{"formula": "Na3FePd2O6", "sg": "P-1", "xc": "r2SCAN+U shifted to the HSE06 gap", "refractive index at 589 nm (nearly perpendicular to the ab plane)": 2.25, "refractive index at 589 nm (at 13° from b)": 2.67, "refractive index at 589 nm (at 38° from a)": 2.80}
{"formula": "orthorhombic Rb2NaFeO3", "sg": "Cmme", "xc": "r2SCAN+U", "energy above hull [meV/atom]": 0.0, "density [g/cm³]": 4.07}
{"formula": "hexagonal SrCu3S3", "sg": "P6_3/m", "xc": "r2SCAN", "reflectance (450 nm) [%]": 16, "reflectance (550 nm) [%]": 11, "reflectance (633 nm) [%]": 10, "reflectance (650 nm) [%]": 10}
{"formula": "Hf2S", "sg": "P63/mmc", "case": "Hf 4f core level, reference: hafnium, in space group 194", "xc": "r2SCAN", "binding energy from the Fermi level [eV]": 14.74, "binding energy shift [eV]": 0.54, "initial state part of the shift [eV]": 0.53, "screening part of the shift [eV]": 0.01}
{"formula": "Ca5MgTe6", "sg": "C2/m", "case": "Al on Mg's site, in the growth that favours it most", "xc": "r2SCAN+rVV10 with HSE06 band edges", "formation energy with Fermi level in mid gap [eV]": 0.98}
{"formula": "tetragonal NbPd5As", "sg": "P4/mmm", "xc": "r2SCAN", "elastic constant (C11) [GPa]": 215, "elastic constant (C12) [GPa]": 161, "elastic constant (C13) [GPa]": 150, "elastic constant (C33) [GPa]": 201, "elastic constant (C44) [GPa]": 56.9, "elastic constant (C66) [GPa]": 71.9}
{"formula": "C11H14Cl2O", "sg": "P21", "xc": "r2SCAN", "r2SCAN gap without the coupling [eV]": 3.38}
{"formula": "monoclinic Sn5O6", "sg": "P2_1/c", "case": "hole transport", "xc": "r2SCAN with spin–orbit coupling", "highest power factor over relaxation time (300 K) [×10¹⁰ W/(m K² s)]": 15, "highest power factor over relaxation time (600 K) [×10¹⁰ W/(m K² s)]": 27, "highest power factor over relaxation time (900 K) [×10¹⁰ W/(m K² s)]": 34}
{"formula": "La6Si7Br3", "sg": "Pmmn", "xc": "r2SCAN", "electrons per atom (filled shells, Br 4p)": 5.3, "band centre from the Fermi level (filled shells, Br 4p) [eV]": -5.09}
{"formula": "tetragonal BiAlRuO6", "sg": "P4_2nm", "case": "at a temperature of 600 K", "xc": "r2SCAN", "lattice thermal conductivity within one 100 nm grain (a) [W/(m K)]": 3.8, "lattice thermal conductivity within one 100 nm grain (b) [W/(m K)]": 3.8, "lattice thermal conductivity within one 100 nm grain (c) [W/(m K)]": 4.0}
{"formula": "hexagonal Sb2O3", "sg": "P6_3mc", "case": "at a pressure of 12 GPa", "xc": "SCAN", "volume [Å³/atom]": 12.5, "experiment": "Sb2O3 (Fd-3m) at ambient pressure: volume 17.34 Å³/atom (diffraction)"}
{"formula": "triclinic ZnPSe2S", "sg": "P-1", "xc": "r2SCAN+D3(BJ)", "volume [Å³/atom]": 21.7}
{"formula": "tetragonal FeMoO4F", "sg": "P4/nmm", "xc": "r2SCAN+U", "bulk modulus [GPa]": 100}
{"formula": "tetragonal LaIr2SnAs", "sg": "P4/nmm", "xc": "r2SCAN", "field gradient Vzz (La) [×10²¹ V/m²]": -1.83, "field gradient's asymmetry (La)": 0.00, "quadrupole coupling size (La) [MHz]": 9.13, "highest NQR line (La) [MHz]": 1.96, "field gradient Vzz (Sn) [×10²¹ V/m²]": -5.32, "field gradient's asymmetry (Sn)": 0.00}
{"formula": "Y2MgS3", "sg": "I4/mmm", "xc": "r2SCAN", "electrons per atom (filled shells, Y 4d)": 2.2, "electrons per atom (filled shells, S 3p)": 4.9, "band centre from the Fermi level (filled shells, S 3p) [eV]": -5.16}
{"formula": "SiSeS", "sg": "Cmmm", "xc": "r2SCAN+rVV10", "electron mass (along c) [m_e]": 0.13, "electron mass (along a) [m_e]": 1.9, "electron mass (along b) [m_e]": 2.0}